Computed values

crystal, symmetry, system, measured, theory, remark, result
K4Zr3Se6, R-3m, compare: mixture, -, GGA-PBEsol, -, volume in PBEsol 26.75 Å³ per atom; formation energy in PBEsol -1.257 eV per atom
Al(SH)S, Pm, -, -, r2SCAN+rVV10 shifted to the HSE06 gap, -, refractive index at long wavelengths 2.03; electronic permittivity 4.10; refractive index at 589 nm 2.08; birefringence at long wavelengths 0.029; birefringence at 589 nm 0.036; Abbe number 27
AgBaS3Sc, Pnma, "magnesium incorporated on the scandium sublattice, growth conditions giving the lowest defect formation energy", -, r2SCAN with HSE06 band edges, further charges may be stable, formation energy with Fermi level at valence band top (charge -1) 1.00 eV
BaPdTe, I41md, -, -, HSE06 + spin-orbit coupling, -, undoped conductivity over relaxation time (600 K) 0.00060 ×10¹⁸ per Ω m s; undoped conductivity over relaxation time (900 K) 0.034 ×10¹⁸ per Ω m s
IrNb5Pt4, P4/mmm, -, -, r²SCAN, -, states at the Fermi level 0.59 per eV per atom
CdGe2MgP4, I-4, "(101)-oriented surface, a half layer of P termination above Cd, from the bulk band edges", -, r²SCAN, -, surface ionization energy 5.06 eV
As2CdSr2, Cmc21, "tin incorporated on the arsenic sublattice (6-fold site), substituted fraction x = 1/12", -, r2SCAN+D3(BJ)-ATM, -, computed widest gap near the Fermi level 0.644 eV; computed gap between filled and empty levels 0.060 eV
ReGaSi, P4/nmm, -, -, r²SCAN, -, electronic permittivity 19.5; ionic permittivity 24.5; refractive index 4.42; birefringence 0.307; reflectance below the gap 0.398; electronic polarisability 8.39 Å³ per formula unit
Ni4Sc2Zn5, Fmmm, -, -, r²SCAN, -, mean Bader basin volume (Sc) 11.9 Å³; mean Bader basin volume (Ni) 15.6 Å³; mean Bader basin volume (Zn) 15.0 Å³
Ag2Br3Cs3I2, I4/mmm, -, -, r2SCAN shifted to the HSE06 gap + spin-orbit coupling, -, computed onset above band gap 1.59 eV; onset of direct absorption at 10 per μm 4.35 eV; direct absorption at 589 nm 0.00 per μm; efficiency of an ideal solar cell 0.5 μm thick by direct absorption 0.5 %
AlBaCuLuO5, P4mm, -, -, LDA, -, density of states within about 0.2 eV of the Fermi level 0.083 states/eV per atom
orthorhombic zinc monoarsenide, -, -, "a = 5.661, b = 7.277, c = 7.56 Å (100 K, diffraction, on the paper's own axes)", HSE, -, lattice constant a 5.673 Å; lattice constant b 7.305 Å; lattice constant c 7.600 Å
B4Ru5Sr2, Fmmm, -, -, r²SCAN, -, plasma frequency 2.92 eV; rms Fermi velocity 2.99 ×10⁵ m/s; resistivity times mean free path 18.5 ×10⁻¹⁶ Ω m²; lowest plasma frequency 1.48 eV; highest plasma frequency 3.58 eV; resistivity times mean free path along best axis 12.5 ×10⁻¹⁶ Ω m²
CuGa3Hf2, Cm, -, -, r²SCAN, -, reflectance (450 nm) 49 %; reflectance (550 nm) 47 %; reflectance (633 nm) 48 %; reflectance (650 nm) 48 %
kesterite Ag2GeSe4Zn, -, hydrogen at an interstitial site, -, HSE, -, transition level above valence band (+1/0) 1.25 eV; transition level below conduction band (+1/0) 0.01 eV
YRu2Al2B, P4/mmm, -, -, r²SCAN, -, nearest neighbours (Ru–B) 2.09 Å; nearest neighbours (Ru–Al) 2.52 Å; nearest neighbours (Y–B) 2.72 Å